Task: estimate the r2SCAN+rVV10 result for MgO (space group P6<sub>3</sub>/mmc).
Answer: calculated direct gap E<sub>g</sub>^dir 5.36 eV
As measured, MgO (rock-salt, Fm-3m) has a band gap of 8.0 eV (approximate value).

Q: What does HSE give for TiSn2O4 (space group P42/mbc)?
A: The calculated direct gap E<sub>g</sub>^dir is 2.09 eV, the calculated density is 5.38 g/cm³ and the signed distance to the hull of all other phases (positive above) is 34 meV/atom.
In experiments on TiSn2O4 (P42/mbc), the band gap is 1.5 eV (powder, surface photovoltage spectroscopy).

Task: estimate the r²SCAN result for SrAu4S3 (space group Ibam).
Answer: calculated direct gap E<sub>g</sub>^dir 1.21 eV

Task: estimate the HSE result for PbRuF6 (space group P-1).
Answer: calculated direct gap E<sub>g</sub>^dir 2.30 eV

Task: estimate the HSE result for Sc<sub>2</sub>Se<sub>3</sub> (space group R-3c).
Answer: calculated direct gap E<sub>g</sub>^dir 2.14 eV
In experiments on Sc2Se3 (Fddd), the band gap is 2.13 eV.

Q: What does HSE give for Y6TaO12 (space group R-3)?
A: The calculated direct gap E<sub>g</sub>^dir is 1.73 eV and the calculated fundamental gap including spin–orbit effects is 1.70 eV.

Q: What does HSE give for K<sub>2</sub>SBr<sub>6</sub> (space group Fm-3m)?
A: The calculated direct gap E<sub>g</sub>^dir is 2.29 eV and the calculated fundamental gap including spin–orbit effects is 1.82 eV.

Q: What does HSE give for ordered In<sub>0.5</sub>Ga<sub>0.5</sub>O (space group Pbca)?
A: The calculated direct gap E<sub>g</sub>^dir is 1.39 eV.

Q: What does r2SCAN0 give for Cs<sub>2</sub>HfF<sub>6</sub> (space group P-3m1)?
A: The calculated direct gap E<sub>g</sub>^dir is 10.89 eV.

Q: What does HSE give for Mg<sub>3</sub>FeO<sub>4</sub> (space group C2/m)?
A: The calculated direct gap E<sub>g</sub>^dir is 3.53 eV.

Q: What does HSE give for Sm2ThS5 (space group Pnma) (remark: 4f levels left out)?
A: The calculated direct gap E<sub>g</sub>^dir is 2.30 eV, the calculated fundamental gap including spin–orbit effects is 2.21 eV and the calculated E<sub>g</sub>^dir (with SOC) is 2.21 eV.

Q: What does HSE give for CsRb2Ba2Br7 (space group Imm2)?
A: The calculated direct gap E<sub>g</sub>^dir is 5.49 eV and the calculated fundamental gap including spin–orbit effects is 5.26 eV.

Task: estimate the HSE result for CaYbS2 (space group R-3m).
Answer: calculated direct gap E<sub>g</sub>^dir 1.29 eV

Task: estimate the HSE result for GdZrF<sub>7</sub> (space group P2<sub>1</sub>).
Answer: calculated direct gap E<sub>g</sub>^dir 8.55 eV

Task: estimate the HSE result for Sr4CoSbO8 (space group Cmmm).
Answer: calculated direct gap E<sub>g</sub>^dir 3.19 eV

Q: What does HSE give for Sr<sub>2</sub>LaF<sub>7</sub> (space group R3m)?
A: The calculated direct gap E<sub>g</sub>^dir is 7.95 eV and the calculated fundamental gap including spin–orbit effects is 7.83 eV.

Q: What does HSE give for CdO (space group I4/m)?
A: The calculated direct gap E<sub>g</sub>^dir is 1.61 eV and the calculated fundamental gap including spin–orbit effects is 1.58 eV.
As measured, CdO (Fm-3m) has a band gap of 0.84 eV (100 K, thermoreflectance). As measured, CdO (rocksalt, Fm-3m) has a smallest direct gap of 2.3 eV (optical band gap).

Q: What does HSE give for AgP<sub>3</sub>O<sub>8</sub> (space group C2/m)?
A: The calculated direct gap E<sub>g</sub>^dir is 4.95 eV and the calculated fundamental gap including spin–orbit effects is 4.85 eV.

Task: estimate the HSE result for K<sub>3</sub>ScV<sub>2</sub>O<sub>8</sub> (space group P-3m1).
Answer: calculated direct gap E<sub>g</sub>^dir 4.80 eV and calculated fundamental gap including spin–orbit effects 4.71 eV

Task: estimate the r2SCAN+rVV10 result for Ba6Sb2AsBr3 (space group C2/m).
Answer: calculated direct gap E<sub>g</sub>^dir 1.22 eV and calculated fundamental gap including spin–orbit effects 1.06 eV

Task: estimate the HSE result for TmRhTe (space group F-43m) (remark: 4f levels left out).
Answer: calculated direct gap E<sub>g</sub>^dir 0.57 eV

Q: What does r2SCAN+U give for Ba<sub>2</sub>CuF<sub>6</sub> (space group Cmce)?
A: The calculated direct gap E<sub>g</sub>^dir is 2.97 eV.

Task: estimate the HSE result for AgAuGa2O4 (space group P-6m2).
Answer: calculated direct gap E<sub>g</sub>^dir 2.69 eV, calculated fundamental gap including spin–orbit effects 0.70 eV and calculated E<sub>g</sub>^dir (with SOC) 2.48 eV

Q: What does PBE0 give for RbAg<sub>2</sub>SbS<sub>4</sub> (space group P3<sub>2</sub>21)?
A: The calculated direct gap E<sub>g</sub>^dir is 2.64 eV.